Computed values

In$_3$CrF$_6$ (space group R-3, No. 148) / r2SCAN / volume: 16.4 A^3/atom
Tc6Ni3Pd5 (space group P-6) / r2SCAN / volume: 13.6 A^3/atom
Y2Ir4InSn3 (space group P-4m2) / r2SCAN / volume: 20.9 A^3/atom
TiTaCo$_3$Ir (space group R3m, No. 160) / PET-OMat-S (machine-learned potential) / volume: 13.3 A^3/atom
KPtCl6 (space group C2/c) / r²SCAN+rVV10 / volume: 23.7 A^3/atom
KCa$_2$NpBr$_8$ (space group P2/m, No. 10) / r²SCAN+rVV10 / volume: 34.5 A^3/atom
Mg$_7$HgIn$_8$Se$_{16}$S$_4$ (space group P3m1, No. 156) / HSE06+D3 / volume: 24.1 A^3/atom
CsYbCoS$_3$ (space group Cmcm, No. 63) / r²SCAN+rVV10 / volume: 25.7 A^3/atom
K$_4$CdCl$_6$ (space group R-3c, No. 167), -1.5% biaxial strain in the (0001) plane / PBEsol / volume: 27.4 A^3/atom; vs experimental value: unstrained K4CdCl6 (R-3c): volume 27.64 Å³/atom (diffraction)
Nd$_2$Mo$_4$O$_{15}$ (space group P-1, No. 2) / r2SCAN / volume: 15.8 A^3/atom; vs experimental value: volume 15.67 Å³/atom (diffraction)
Li4Ce3USe8 (space group #166) / r2SCAN / volume: 25.3 A^3/atom
Hf$_2$Ge (space group P-62m, No. 189) / r2SCAN / volume: 19.4 A^3/atom